With r²SCAN, we obtain for Mn2GeS4 [Pnma] (at 300 K) a cutoff frequency for 50% of the phonon heat transport of 42 cm^-1 and a cutoff frequency for 90% of the phonon heat transport of 93 cm^-1. Calculations on a Ti2NbTe6(0001) slab [P-31m] with r2SCAN+rVV10 yield a γ_surf of 0.2 J m-2. Calculations on Mg2Y3 [P4/mmm] with MEAM (force field) yield a polycrystalline shear modulus in the Voigt-Reuss-Hill approximation of 21.26 GPa, an E_Hill of 55.04 GPa, a second-order elastic constant C11 of 66.24 GPa, a second-order elastic constant C12 of 33.11 GPa, a second-order elastic constant C13 of 37.00 GPa and a second-order elastic constant C33 of 55.79 GPa. With r²SCAN, we obtain for Rh2CuNi3 [Cmmm] a cell volume per atom of 12 Å³ per atom. Calculations on Be2TeS [I-42d] with r²SCAN yield a lattice thermal conductivity along the most conductive direction at 300 K (BTE, r2SCAN) of 34.62 W/mK. Calculations on Cs2NaCoF6 [C2/m] with r2SCAN+U yield a NN Co–F separation of 1.91 Å, a NN Na–F separation of 2.25 Å and a NN Cs–F separation of 3.10 Å. With r2SCAN with HSE06 band edges, we obtain for nitrogen at the oxygen position (NO) in melilite-type Ba2MgGe2O7 (multiplicity 2, Wyckoff letter c, fractional position 0, 0.5, 0.84) a ZPL of the conduction-band-to-defect transition (initial charge state 0) of 3.01 eV, a dFC (electron capture, initial charge state 0) of 1.11 eV, a mean phonon energy of the q → q − 1 electron-capture transition with q = 0 of 58 meV, a lower-bound Huang-Rhys factor for capture of an electron by the defect with charge 0 of 19.2, a classical electron capture barrier for charge state 0 of 0.80 eV and a luminescence band maximum for radiative capture of an electron by the defect with charge 0 of 1.89 eV. With r²SCAN, we obtain for BaAu2ZnAl [I-4m2] a DOS at the Fermi level (SOC included) of 0.45 per eV per atom. Calculations on strontium at the silver position (SrAg) in AgMgAsO4 [I-4] (at the chemical potentials of the host's decomposition phases) with r2SCAN with HSE06 band edges (remark: further charges may be stable) yield an energy of defect formation with the Fermi level at the gap centre of 1.19 eV. Calculations on GaAlPSb [Pmc2_1] with r²SCAN (remark: without LO-TO splitting) yield a top zone-centre optical mode of 431 cm^-1. Calculations on Li3SbTe3 [Pna21] with HSE yield a computed VBM–CBM gap of 2.1 eV. With LDA, we obtain for infinite-layer SrCuO2 [P4/mmm] (uniaxial [110] strain of +3.6%) a density of states within about 0.2 eV of the Fermi energy of 0.192 states/eV per atom and a ⟨vF⟩ of 6.406 10⁵ m/s. Calculations on YZrNi10 [Pmmm] with r²SCAN yield a principal EFG component Vzz at the Y site of 7.03 ×10²¹ V/m², an EFG asymmetry parameter η at the Y site of 0.02, a principal EFG component Vzz at the Zr site of 9.54 ×10²¹ V/m², an EFG asymmetry parameter η at the Zr site of 0.06, a Zr NQCC (absolute value) of 40.6 MHz and a highest pure quadrupole resonance frequency of zirconium of 12.2 MHz. Calculations on Sr2Bi2O7 [Imma] (+1% biaxial strain in the (010) plane, other dimensions held) with HSE yield a min. optical phonon freq. at Γ (imag. as negative) of 46.77 cm^-1. With GGA-PBEsol, we obtain for an YNiBC(001) slab [P4/nmm] (non-spin-polarized) a γ_surf of 1.5 J m-2. With r2SCAN+rVV10, we obtain for TlIn2I3 [P2_1/m] a cell volume per atom of 37 Å³ per atom. With r²SCAN, we obtain for Rh3Te2/ZnO(000-1) an energy per unit interface area of 1.22 J m-2. Calculations on ZrNi4P2 [P42/mnm] with r²SCAN yield an average Bader volume of Zr of 12.8 Å3, an average Bader volume of Ni of 10.7 Å3 and an average Bader volume of P of 14.5 Å3. Calculations on MgMn3Rh3P4 [P-6m2] with r²SCAN yield a Mn 3d PDOS at EF (states/eV/Mn atom) of 0.49, a Rh 4d PDOS at EF (states/eV/Rh atom) of 0.51 and a P 3p PDOS at EF (states/eV/P atom) of 0.28. With HSE, we obtain for Sc4GeTe2S [P2/m] a computed VBM–CBM gap of 0.0 eV. Calculations on CdSnGeBr6 [P-31c] with r2SCAN+rVV10 yield a NN Cd–Br separation of 2.77 Å, a NN Ge–Br separation of 2.79 Å and a NN Sn–Br separation of 2.97 Å. Calculations on Na3Sb3O6(AsO4)2 [P2_1/c] with r²SCAN yield a heat of formation of -1.7 eV per atom. Calculations on SiF4 [I-43m] (at 6 gigapascals) with HSE06+D3 yield a min. optical phonon freq. at Γ (imag. as negative) of 205.8 cm^-1. Calculations on Y4PdAl3 [P4/mmm] with r²SCAN yield a principal EFG component Vzz at the Pd site of -3.52 ×10²¹ V/m², an EFG asymmetry parameter η at the Pd site of 0.00, a Pd NQCC (absolute value) of 56.2 MHz and a highest pure quadrupole resonance frequency of palladium of 16.9 MHz. Calculations on ZrS3 [P2_1/m] with r²SCAN yield a large-polaron binding energy for holes of 27 meV and an electron Fröhlich polaron binding energy of 28 meV. With r2SCAN+rVV10, we obtain for PTeSe3 [P21/c] (remark: without LO-TO splitting) a top zone-centre optical mode of 495 cm^-1. Calculations on phosphorus at the nitrogen position next to aluminum at the gallium position (PN–AlGa) in GaN with r²SCAN yield a (+1/0) CTL above the VBM of -0.08 eV. With HSE, we obtain for silicon at the lanthanum position next to hafnium at the lanthanum position (SiLa–HfLa) in hexagonal La2O3 a complex binding energy for Fermi level in the middle of the gap (energy cost of separating the pair) of 0.34 eV. With r2SCAN+rVV10, we obtain for CuMnO2 [C2/m] a cell volume per atom of 11 Å³ per atom. When CuMnO2 (C2/m) is measured, the volume is 11.38 Å³/atom (diffraction). Calculations on Hf6ZrAl [Amm2] with r²SCAN yield a lightness in the CIE L*a*b* color space of 82, a CIELAB a* (+ red, − green) of -2, a CIE b* of 8 and a metric chroma C*ab of 9. Calculations on a silicon divacancy (VSi–VSi) in zincblende Si0.5Ge0.5 (compositionally ordered alloy) with r²SCAN (remark: v_Si–v_Si(-2) can rearrange into a lower defect; v_Si–v_Si can rearrange into a lower defect) yield a complex binding energy for V(Si)⁻¹ + V(Si)⁻¹ → (V(Si)–V(Si))⁻² (energy cost of separating the pair) of 0.34 eV. Calculations on Ca3Pd2Ag [P4/mmm] with r²SCAN yield a single-crystal elastic constant C11 of 87.6 GPa, a single-crystal elastic constant C12 of 37.7 GPa, a single-crystal elastic constant C13 of 36.9 GPa, a single-crystal elastic constant C33 of 78.1 GPa, a single-crystal elastic constant C44 of 25.1 GPa and a single-crystal elastic constant C66 of 24.5 GPa.